Compound  Space group  System  Theory  Result  measured
Cs4CrTe4(110) surface  I-42m, No. 121  5.3 Å thick film  PBEsol+DMFT  largest persistent d-electron local moment in the paramagnet 2.702 μB; highest instantaneous on-site magnetic moment of the d electrons 3.073 μB  -
SrMn3O4  P-43m  -  HSE  total magnetic moment per atom 0.00 μB/atom  -
ordered Ca0.5Sr0.5Se0.5Te0.5  R3m, No. 160  -  HISS  calculated minimum direct band gap 3.621 eV  -
Sc2Ni3Si  P63/mmc  -  GGA-PBEsol  density of states N(E) averaged over approximately EF ± 0.4 eV 0.614 states/eV per atom  -
La2SiTe  P6_3/mmc, No. 194  -  r²SCAN+rVV10  wavelength of the reflectance dip 580 nm; dip reflectance 27 %  -
Al2SiTe  I-42d  at 600 K  r²SCAN+rVV10  frequency below which phonons contribute 50% of κL 45 cm^-1; frequency below which phonons contribute 90% of κL 94 cm^-1  -
cubic europium difluoride  -  -  optB88-vdW  cell volume per atom 16.5 Å³/atom  volume = 16.23 Å³/atom (diffraction)
Fr4USe5  I4, No. 79  -  r²SCAN+rVV10  electric field gradient (EFG) Vzz at francium nuclei -12.4 ×10²¹ V/m²; asymmetry parameter of the electric field gradient at Fr 0.81; electric field gradient (EFG) Vzz at uranium nuclei 55.7 ×10²¹ V/m²; asymmetry parameter of the electric field gradient at U 0.00  -